DFT results

According to r²SCAN, Pd8InTe2 (C2/m, no. 12) has a volume per atom of 17.1 A^3/atom.
According to HSE, Li2TlNbO4 (I-42m, no. 121) has a volume per atom of 14.3 A^3/atom.
In experiments on ThAl2 (P6/mmm), the volume is 23.13 Å³/atom (diffraction). According to r²SCAN, ThAl2 (Fd-3m, no. 227) has a volume per atom of 21.6 A^3/atom.
At the r²SCAN level, a random alloy of Cr3Ge0.25Ir0.75 (Pm-3n) shows a volume per atom of 13.3 A^3/atom.
According to r²SCAN-L, CaMg5Se6 (C2/m) (-0.8% biaxial strain in the (100) plane) has a volume per atom of 20.9 A^3/atom.
According to r²SCAN, AlSnF7 (C2221) has a volume per atom of 12.6 A^3/atom.
According to r²SCAN, a random alloy of CoRhMnAl (Fm-3m, no. 225) has a volume per atom of 12.6 A^3/atom.
At the r²SCAN level, magnesium orthovanadate (Mg3V2O8) (Cmce, no. 64) shows a volume per atom of 10.9 A^3/atom.
At the r²SCAN+rVV10 level, Tl2SnI4 (Cmmm, no. 65) shows a volume per atom of 45.9 A^3/atom.
According to r²SCAN+rVV10, Cs2Pb3S4 (C2/c) has a volume per atom of 33.2 A^3/atom.
According to r²SCAN, SnPbGe7Si (Cm) has a volume per atom of 25.3 A^3/atom.
Experimentally, GaNbO4 (C2) has a volume of 12.59 Å³/atom (diffraction). According to HSE, gallium orthoniobate (GaNbO4) (I4_1md, no. 109) has a volume per atom of 10.8 A^3/atom.
According to PET-OMAD-S (machine-learned potential), CuCdGaS3 (Cm, no. 8) (+3% (001) biaxial strain) has a volume per atom of 20.7 A^3/atom.
In experiments on Ce2S3 (Pnma), the volume is 24.27 Å³/atom (diffraction). At the r²SCAN level, α-dicerium trisulfide shows a volume per atom of 24.3 A^3/atom.
As measured, CO2 (Pa-3) has a volume of 14.82 Å³/atom (150 K, diffraction). At the HSE06+D3 level, carbon dioxide-III (Cmce, no. 64) shows a volume per atom of 15.2 A^3/atom.
According to GGA-PBEsol, Hg3WN4 (I-42m) (-2% uniaxial strain along [001]) has a volume per atom of 15.7 A^3/atom.
At the r²SCAN level, LiCmO2 (P2_1/c, no. 14) shows a volume per atom of 12.1 A^3/atom.
In experiments on BaSi2 (P6/mmm), the volume is 26.87 Å³/atom (diffraction). According to vdW-DF-C09, barium silicide (BaSi2) (P6/mmm, no. 191) has a volume per atom of 24.9 A^3/atom.
According to EAM (force field), TaWMo4 (Cmmm) (-1% biaxial strain in the (010) plane) has a volume per atom of 15.9 A^3/atom.
According to r²SCAN+D3(BJ)-ATM, Ti3Ir2AgGaAl2 (Amm2) has a volume per atom of 15.3 A^3/atom.
Measurements on Sr2Cu2CoO2S2 (I4/mmm) find a volume of 15.68 Å³/atom (diffraction). According to r²SCAN, Sr2Cu2CoO2S2 (I4/mmm, no. 139) has a volume per atom of 15.7 A^3/atom.
At the r²SCAN level, ZrNbTc2 (P4/mmm, no. 123) shows a volume per atom of 16.8 A^3/atom.
At the PET-OMat-S (machine-learned potential) level, W2B3 (Cmcm) shows a volume per atom of 9.5 A^3/atom.
When Mn2CrSbO6 (P21/c) is measured, the volume is 10.63 Å³/atom (300 K, diffraction). According to r²SCAN+U, Mn2CrSbO6 (P21/c) has a volume per atom of 10.6 A^3/atom.
At the r²SCAN level, CaSbO3 (R3, no. 146) shows a volume per atom of 13.9 A^3/atom.
According to r²SCAN, WNi5Ir4 (P-1, no. 2) has a volume per atom of 12.6 A^3/atom.
According to r²SCAN, K2LaAcO4 (P2/m, no. 10) has a volume per atom of 19.4 A^3/atom.
According to r²SCAN, Cr5MnSi2 (P-4m2) has a volume per atom of 11.6 A^3/atom.
At the HSE level, In2HfN3 (P-3m1) shows a volume per atom of 12.4 A^3/atom.
At the GGA-PBEsol level, Ta5Se4 (I4/m, no. 87) shows a volume per atom of 18.1 A^3/atom.
According to r²SCAN, Sb2P5O16 (Pc, no. 7) has a volume per atom of 16.5 A^3/atom.
According to r²SCAN, CaAgBi (P-6m2, no. 187) has a volume per atom of 27.5 A^3/atom.